{"formula": "sodium lanthanum sulfide", "sg": "R-3m, No. 166", "xc": "r²SCAN, of the electrons alone, at long wavelengths", "optical birefringence": 0.248, "refractive index n": 2.191}
{"formula": "iodargyrite (silver iodide)", "experiment": "volume 34.03 Å³/atom (diffraction)", "xc": "CHGNet 0.3.0 (machine-learned potential)", "average volume per atom [Å³/atom]": 36.5}
{"formula": "Cs2LiWCl6", "sg": "Fm-3m, No. 225", "xc": "r²SCAN+rVV10", "E_f [eV atom⁻¹]": -1.82}
{"formula": "vanadium ditelluride", "case": "freestanding sheet, bilayer, one layer rotated by 180°, Te directly above Te", "xc": "DFT (LDA)", "largest on-site spin moment [μ_B]": 0.628, "interlayer binding energy E_b of the two sheets [J/m2]": 0.114}
{"formula": "CdSnSSe", "sg": "R3m, No. 160", "xc": "DFT-PBEsol", "E_f [eV atom⁻¹]": -0.46}
{"formula": "BaGe(BO3)2", "sg": "R-3, No. 148", "case": "compare: mixture", "xc": "RPBE", "GGA-RPBE energy gap [eV]": 3.86}
{"formula": "CsGaBr3", "sg": "Fm-3m", "xc": "r²SCAN+rVV10", "ρ_calc [g/cm³]": 4.53, "cohesive energy (E_coh) [eV atom⁻¹]": 2.98}
{"formula": "rhenium tetrachloride", "sg": "I4/mmm, No. 139", "xc": "r²SCAN+rVV10", "ρ_calc [g/cm³]": 4.71, "cohesive energy (E_coh) [eV atom⁻¹]": 3.27, "DOS at the Fermi level [per eV per atom]": 0.25}